Simulation summary

crystal  space group  case  theory  mean atomic volume [Å^3/atom]  measured
rock-salt LaTe  Fm-3m  -  r²SCAN  34.2  volume 33.11 Å³/atom (diffraction)
AlRu2Mo  Fm-3m  -  PET-OMAD-S (machine-learned potential)  13.9  -
O3-ScNaO2  -  -  HSE06  11.7  volume 11.77 Å³/atom (diffraction)
Li5NaSb2  R3m  -  r²SCAN  19.4  -
InPt5P  P4/mmm  -  r²SCAN  15.8  -
HgAg2Br4  P-42m  -  r²SCAN  32.2  -
SnSi3  P3m1  -  GFN1-xTB (tight binding)  24.4  -
K2ZnF4  Fd-3m  -  r²SCAN  17.4  K2ZnF4 (I4/mmm): volume 15.42 Å³/atom (diffraction)
NiB  Cmcm  +3% biaxial strain in the (001) plane  r²SCAN  8.2  unstrained NiB (Cmcm): volume 8.02 Å³/atom (diffraction)
Cu2MoTi  P4mm  -  LDA  13.3  -
GaBP2  P3m1  +3% biaxial strain in the (0001) plane  PBE  17.0  -
HoLiF4  I41/a  -  HSE06  11.8  -
β-Sn  -  at 4 GPa  GFN1-xTB (tight binding)  21.5  Sn (I41/amd) at ambient pressure: volume 27.06 Å³/atom (298 K, diffraction)
CeRhZn  Pnma  no spin  r²SCAN  19.1  -
antifluorite Li2Te  -  -  PBE  23.1  volume 22.93 Å³/atom (diffraction)
Pd  Fm-3m  -  GFN1-xTB (tight binding)  15.8  volume 14.75 Å³/atom (diffraction)
LuPO3  R-3c  -  r²SCAN  12.9  -
ZnErF5  P21/m  -  r²SCAN  12.8  -
elpasolite YLiCs2Br6  -  -  r2SCAN+rVV10  32.9  -
Co2N  Pnnm  -  r2SCAN+rVV10  9.1  volume 9.52 Å³/atom (diffraction)
RhMgF7  Imma  -  r²SCAN  14.4  -
Cu3Sc  I4/mmm  -  r²SCAN  13.9  -
TiGeSi  Fdd2  -  r²SCAN  14.9  -
GaSbO3  R3m  -  r2SCAN+rVV10  12.4  -